Computed values

crystal  symmetry  method  remark  result  experiment
Sr2Sc2B4O11  P-1  r2SCAN meta-GGA  -  highest phonon frequency ω_max 1489 cm^-1; highest LO phonon frequency at Γ 1489 cm^-1; average phonon wavenumber 510 cm^-1; Θ_D from the first moment of the phonon DOS 979 K; widest gap in the phonon density of states 182 cm^-1; vibrational zero-point energy 94.9 meV/atom  -
NaSn(C2O4)F·H2O  P-1  r²SCAN+rVV10  -  highest phonon frequency ω_max 3665 cm^-1; highest LO phonon frequency at Γ 3665 cm^-1; average phonon wavenumber 687 cm^-1; Θ_D from the first moment of the phonon DOS 1318 K; widest gap in the phonon density of states 1683 cm^-1; vibrational zero-point energy 127.7 meV/atom  -
Cu2BiF8  I422  r2SCAN meta-GGA  has imaginary modes; may be too low, without LO-TO splitting  highest phonon frequency ω_max 583 cm^-1  -
MnAl2O4  Imma  r²SCAN+U  -  highest phonon frequency ω_max 838 cm^-1; highest LO phonon frequency at Γ 838 cm^-1; average phonon wavenumber 426 cm^-1; Θ_D from the first moment of the phonon DOS 817 K; widest gap in the phonon density of states 0 cm^-1; vibrational zero-point energy 79.2 meV/atom  -
CsCl-type RhMg  Pm-3m  r2SCAN meta-GGA  -  highest phonon frequency ω_max 332 cm^-1; average phonon wavenumber 205 cm^-1; Θ_D from the first moment of the phonon DOS 394 K; widest gap in the phonon density of states 102 cm^-1; vibrational zero-point energy 38.2 meV/atom; specific heat at constant volume at 298 K 0.357 J/(g K)  -
Pd2B  Pnnm  r2SCAN meta-GGA  -  highest phonon frequency ω_max 663 cm^-1; average phonon wavenumber 262 cm^-1; Θ_D from the first moment of the phonon DOS 503 K; widest gap in the phonon density of states 190 cm^-1; vibrational zero-point energy 48.7 meV/atom; specific heat at constant volume at 298 K 0.282 J/(g K)  -
Sr3TeS2  P-3m1  r²SCAN+rVV10  -  highest phonon frequency ω_max 267 cm^-1; highest LO phonon frequency at Γ 267 cm^-1; average phonon wavenumber 139 cm^-1; Θ_D from the first moment of the phonon DOS 266 K; widest gap in the phonon density of states 0 cm^-1; vibrational zero-point energy 25.8 meV/atom  -
Ti3Mg2O8  C2/m  r2SCAN meta-GGA  -  highest phonon frequency ω_max 773 cm^-1; highest LO phonon frequency at Γ 773 cm^-1; average phonon wavenumber 388 cm^-1; Θ_D from the first moment of the phonon DOS 745 K; widest gap in the phonon density of states 0 cm^-1; vibrational zero-point energy 72.2 meV/atom  -
magnesite (MgCO3)  R-3c  r2SCAN meta-GGA  -  highest phonon frequency ω_max 1606 cm^-1; highest LO phonon frequency at Γ 1606 cm^-1; average phonon wavenumber 600 cm^-1; Θ_D from the first moment of the phonon DOS 1151 K; widest gap in the phonon density of states 332 cm^-1; vibrational zero-point energy 111.6 meV/atom  Debye temperature = 746.8 K (single crystal, 298 K, from elastic constants, Hill average from single-crystal elastic constants, ultrasonic pulse)
MgHfIrAl  F-43m  r2SCAN meta-GGA  -  highest phonon frequency ω_max 374 cm^-1; highest LO phonon frequency at Γ 343 cm^-1; average phonon wavenumber 205 cm^-1; Θ_D from the first moment of the phonon DOS 393 K; widest gap in the phonon density of states 24 cm^-1; vibrational zero-point energy 38.1 meV/atom  -
CmHBr2  P63/mmc  r²SCAN+rVV10  -  highest phonon frequency ω_max 1193 cm^-1; highest LO phonon frequency at Γ 1193 cm^-1; average phonon wavenumber 340 cm^-1; Θ_D from the first moment of the phonon DOS 651 K; widest gap in the phonon density of states 621 cm^-1; vibrational zero-point energy 63.2 meV/atom  -
half-Heusler BiCoHf  -  r2SCAN meta-GGA  -  highest phonon frequency ω_max 264 cm^-1; highest LO phonon frequency at Γ 264 cm^-1; average phonon wavenumber 152 cm^-1; Θ_D from the first moment of the phonon DOS 291 K; widest gap in the phonon density of states 30 cm^-1; vibrational zero-point energy 28.2 meV/atom  -
Na2Si2O5  Pbcn  r2SCAN meta-GGA  -  highest phonon frequency ω_max 1245 cm^-1; average phonon wavenumber 458 cm^-1; Θ_D from the first moment of the phonon DOS 878 K; widest gap in the phonon density of states 177 cm^-1; vibrational zero-point energy 85.2 meV/atom; specific heat at constant volume at 298 K 0.841 J/(g K)  -
RuCuF5  Imm2  r2SCAN meta-GGA  has imaginary modes; may be too low, without LO-TO splitting  highest phonon frequency ω_max 656 cm^-1  -
B11 TiAg  P4/nmm  r2SCAN meta-GGA  -  highest phonon frequency ω_max 304 cm^-1; average phonon wavenumber 166 cm^-1; Θ_D from the first moment of the phonon DOS 318 K; widest gap in the phonon density of states 0 cm^-1; vibrational zero-point energy 30.9 meV/atom; specific heat at constant volume at 298 K 0.301 J/(g K)  -
Sc2Ba3O5Te  P4/mmm  r2SCAN meta-GGA  -  highest phonon frequency ω_max 788 cm^-1; highest LO phonon frequency at Γ 788 cm^-1; average phonon wavenumber 245 cm^-1; Θ_D from the first moment of the phonon DOS 470 K; widest gap in the phonon density of states 93 cm^-1; vibrational zero-point energy 45.6 meV/atom  -
W2NdKO8  C2/m  r2SCAN meta-GGA  -  highest phonon frequency ω_max 960 cm^-1; highest LO phonon frequency at Γ 954 cm^-1; average phonon wavenumber 362 cm^-1; Θ_D from the first moment of the phonon DOS 695 K; widest gap in the phonon density of states 48 cm^-1; vibrational zero-point energy 67.4 meV/atom  -
CuFeV2O7  C2  r²SCAN+U  -  highest phonon frequency ω_max 955 cm^-1; highest LO phonon frequency at Γ 928 cm^-1; average phonon wavenumber 366 cm^-1; Θ_D from the first moment of the phonon DOS 702 K; widest gap in the phonon density of states 121 cm^-1; vibrational zero-point energy 68.1 meV/atom  -
ReKF8  P4/nmm  r2SCAN meta-GGA  -  highest phonon frequency ω_max 688 cm^-1; average phonon wavenumber 319 cm^-1; Θ_D from the first moment of the phonon DOS 612 K; widest gap in the phonon density of states 106 cm^-1; vibrational zero-point energy 59.3 meV/atom; specific heat at constant volume at 298 K 0.520 J/(g K)  -
CoCaF6  R-3  r²SCAN+U  -  highest phonon frequency ω_max 698 cm^-1; highest LO phonon frequency at Γ 698 cm^-1; average phonon wavenumber 311 cm^-1; Θ_D from the first moment of the phonon DOS 598 K; widest gap in the phonon density of states 92 cm^-1; vibrational zero-point energy 57.9 meV/atom  -
CdCu2Nd2  Cmmm  r2SCAN meta-GGA  -  highest phonon frequency ω_max 187 cm^-1; average phonon wavenumber 100 cm^-1; Θ_D from the first moment of the phonon DOS 193 K; widest gap in the phonon density of states 6 cm^-1; vibrational zero-point energy 18.7 meV/atom; specific heat at constant volume at 298 K 0.231 J/(g K)  -
Bi4Y2S9  P-3c1  r²SCAN+rVV10  -  highest phonon frequency ω_max 320 cm^-1; average phonon wavenumber 160 cm^-1; Θ_D from the first moment of the phonon DOS 306 K; widest gap in the phonon density of states 0 cm^-1; vibrational zero-point energy 29.7 meV/atom; specific heat at constant volume at 298 K 0.270 J/(g K)  -
Bi2Te2S  P21/m  r²SCAN+rVV10  -  highest phonon frequency ω_max 262 cm^-1; highest LO phonon frequency at Γ 262 cm^-1; average phonon wavenumber 100 cm^-1; Θ_D from the first moment of the phonon DOS 193 K; widest gap in the phonon density of states 33 cm^-1; vibrational zero-point energy 18.7 meV/atom  -
post-perovskite PtCaO3  -  r2SCAN meta-GGA  -  highest phonon frequency ω_max 694 cm^-1; highest LO phonon frequency at Γ 694 cm^-1; average phonon wavenumber 371 cm^-1; Θ_D from the first moment of the phonon DOS 711 K; widest gap in the phonon density of states 0 cm^-1; vibrational zero-point energy 68.9 meV/atom  -
C6H4CuN5  P-1  r²SCAN+rVV10  -  highest phonon frequency ω_max 3211 cm^-1; average phonon wavenumber 979 cm^-1; Θ_D from the first moment of the phonon DOS 1878 K; widest gap in the phonon density of states 1516 cm^-1; vibrational zero-point energy 182.0 meV/atom; specific heat at constant volume at 298 K 0.774 J/(g K)  -
Ca3MnO4  C2/m  r²SCAN+U  -  highest phonon frequency ω_max 558 cm^-1; highest LO phonon frequency at Γ 558 cm^-1; average phonon wavenumber 287 cm^-1; Θ_D from the first moment of the phonon DOS 551 K; widest gap in the phonon density of states 0 cm^-1; vibrational zero-point energy 53.5 meV/atom  -
antiperovskite Rb3AuO  Pm-3m  r²SCAN+rVV10  has imaginary modes; may be too low, without LO-TO splitting  highest phonon frequency ω_max 298 cm^-1  -
Ru3LaB2  P6/mmm  r2SCAN meta-GGA  -  highest phonon frequency ω_max 669 cm^-1; average phonon wavenumber 253 cm^-1; Θ_D from the first moment of the phonon DOS 484 K; widest gap in the phonon density of states 43 cm^-1; vibrational zero-point energy 47.0 meV/atom; specific heat at constant volume at 298 K 0.277 J/(g K)  -
Ca2LaAgF8  I4/mmm  r2SCAN meta-GGA  -  highest phonon frequency ω_max 443 cm^-1; highest LO phonon frequency at Γ 442 cm^-1; average phonon wavenumber 224 cm^-1; Θ_D from the first moment of the phonon DOS 430 K; widest gap in the phonon density of states 0 cm^-1; vibrational zero-point energy 41.7 meV/atom  -
GaRuU  P-62m  r2SCAN meta-GGA  -  highest phonon frequency ω_max 257 cm^-1; average phonon wavenumber 121 cm^-1; Θ_D from the first moment of the phonon DOS 233 K; widest gap in the phonon density of states 23 cm^-1; vibrational zero-point energy 22.6 meV/atom; specific heat at constant volume at 298 K 0.177 J/(g K)  -
RuSb  Pnma  r2SCAN meta-GGA  -  highest phonon frequency ω_max 239 cm^-1; average phonon wavenumber 151 cm^-1; Θ_D from the first moment of the phonon DOS 290 K; widest gap in the phonon density of states 0 cm^-1; vibrational zero-point energy 28.1 meV/atom; specific heat at constant volume at 298 K 0.213 J/(g K)  Debye temperature = 212 K (calorimetric)
Cu2Te2O5Cl2  P-4  r2SCAN meta-GGA  -  highest phonon frequency ω_max 772 cm^-1; highest LO phonon frequency at Γ 766 cm^-1; average phonon wavenumber 292 cm^-1; Θ_D from the first moment of the phonon DOS 561 K; widest gap in the phonon density of states 78 cm^-1; vibrational zero-point energy 54.3 meV/atom  -